r2SCAN meta-GGA run on MnNaNi2O6 (No. 5) finished: site magnetic moment (max.) = 2.47 μ_B, magnetization = 0.00 T, energy of the lowest non-ferromagnetic order relative to the ferromagnetic state = -32 meV per magnetic atom
GGA-PBEsol run on (001) FRb surface (No. 225), thickness t = 16.4 Å (remark: doubtful: it includes the strain energy of another functional's geometry) finished: γ_surf = 0.21 J/m2
HSE06 hybrid DFT run on fluorite-type BaCl2 finished: calculated smallest valence-to-conduction band gap at the same k-point = 6.929 eV
r²SCAN+U run on Co2(PO4)F (P-1) finished: atomic volume = 12.3 A^3/atom
GGA-PBEsol run on SnGe (F-43m), (110) surface, 8.6 Å film, hydrogen-capped finished: surface electron affinity (EA) = 3.78 eV
GGA-PBEsol run on CsCl-type TaW finished: bulk modulus B0 = 262 GPa
r2SCAN meta-GGA run on Bi2CuKS4 (No. 160) finished: density = 5.50 g cm⁻³, signed distance to the hull of all other phases (positive above) = 39 meV atom⁻¹, cohesive energy = 3.25 eV/atom
r2SCAN meta-GGA run on AlGaP2 (No. 156), uniaxial strain ∥ [11-20]: -3%, transverse dimensions constant finished: static εr = 10.2
r²SCAN+D4 run on F3NO3S (No. 1) finished: atomic volume = 13.8 A^3/atom
r2SCAN meta-GGA run on Mn2NaO6Sc (No. 11) finished: net magnetic moment μ = 0.00 μB/atom
PET-OMat-S (machine-learned potential) run on Y2InN3 (P-3m1) finished: GH = 85.17 GPa, isotropic Young's modulus in the Voigt–Reuss–Hill (VRH) scheme = 215.3 GPa, elastic constant C11 = 293.8 GPa, elastic constant C12 = 94.09 GPa, elastic constant C13 = 77.87 GPa, elastic constant C33 = 280.6 GPa
HSE06 hybrid DFT run on GaInNa2O4 (No. 82) finished: calculated band-gap energy = 3.64 eV
r2SCAN meta-GGA run on InP, +1% (111) biaxial strain finished: atomic volume = 26.0 A^3/atom; vs measured: unstrained InP (F-43m): volume 25.03 Å³/atom (diffraction)
r²SCAN+rVV10 run on BaNa2Se2 (No. 62) finished: atomic volume = 28.6 A^3/atom
r2SCAN meta-GGA run on N2ThY (No. 141) finished: atomic volume = 16.1 A^3/atom
r²SCAN+rVV10 run on AgAuIn2Se4 (No. 7) finished: density = 6.48 g cm⁻³, signed distance to the hull of all other phases (positive above) = 44 meV atom⁻¹, cohesive energy = 3.32 eV/atom